DFT results

NbPt3 (Pmmn, no. 59), biaxially strained by +0.5% in the (100) plane by PBEsol => V/N 15.4 Å³/atom [observed: unstrained NbPt3 (P21/m): volume = 15.35 Å³/atom (diffraction)]
FeAsO4 (I-4, no. 82) by r2SCAN+U => electron density-of-states effective mass 6.1 m₀, effective density of states in the conduction band at 300 K 3.8e+20 cm⁻³, spacing of the two lowest conduction bands in the spin channel of the CBM 0.11 eV, mh 23 m₀, hole DOS effective mass 16 m₀, effective density of states in the valence band at 300 K 1.5e+21 cm⁻³
RhPt3Sn (Cmcm, no. 63) by r2SCAN => 5p orbital population per Sn atom (occupied states) 2.6, DOS-weighted average of E − EF over occupied Sn 5p states -5.07 eV
Cd2ZnS2Se (P3m1), at 6 GPa by r2SCAN => harmonic average of the effective mass of holes over crystal directions 0.375 m₀
FePt3Pd3 (Cm, no. 8) by HSE06 => net magnetization 0.82 μB per atom
CaIrGe2 (Cmcm, no. 63), Mössbauer hyperfine parameters of 193Ir by r2SCAN => Ir isomer shift δ (vs. Ir metal) 0.32 mm/s
SrLaGaO4 (I4mm), F on O's site, site 2a at 0 0 0.81, in the growth that favours it most by r2SCAN with HSE06 band edges (remark: further charges may be stable) => defect formation energy at the valence band maximum (q = +1) -2.57 eV, defect formation energy at the valence band maximum (q = 0) 2.20 eV
Hg12Sb (Im-3, no. 204) by r2SCAN => V/N 26.1 Å³/atom
In4NSb3 (Pmm2, no. 25) by HSE06 => density of states within about 0.2 eV of the Fermi energy 0.079 states/eV per atom
BaIn4Ge2 (P42/mnm) by r2SCAN => nearest-neighbour In–Ge distance 2.87 Å, nearest-neighbour Ba–Ge distance 3.57 Å
Cu2HgSnS4 (Pmn21, no. 31), at T = 300 K by r2SCAN => median mean free path (MFP) of heat-conducting phonons 68 nm, median heat-carrier speed 1.8 km s⁻¹, median heat-carrier lifetime 35 ps
filled skutterudite SrOs4Sb12 by r2SCAN => plasma frequency ωp 1.99 eV, root-mean-square Fermi velocity 2.09 ×10⁵ m/s, λ × ρ0 31.2 ×10⁻¹⁶ Ω m²
hexagonal ZrO (P-62m), at 10 GPa by PBEsol => density of states within about 0.2 eV of the Fermi energy 0.044 states/eV per atom
Rb3TlO2 (Pmmn) by r2SCAN+rVV10 => ∂Eg/∂p -25.6 meV/GPa, calculated change in band gap per unit volumetric strain 0.45 eV, calculated volume deformation potential of the minimum direct band gap 1.04 eV, K 17.7 GPa
Ca2LaRu (Cmcm, no. 63) by r2SCAN+rVV10 => interband contribution to ε2 at 0.5 eV 34, interband contribution to ε2 at 0.75 eV 28, interband contribution to ε2 at 1 eV 26, interband contribution to ε2 at 1.25 eV 27, interband contribution to ε2 at 1.5 eV 25, interband contribution to ε2 at 2 eV 16
Cs2RbBi (P63/mmc) by r2SCAN+rVV10 => formation energy -0.52 eV atom⁻¹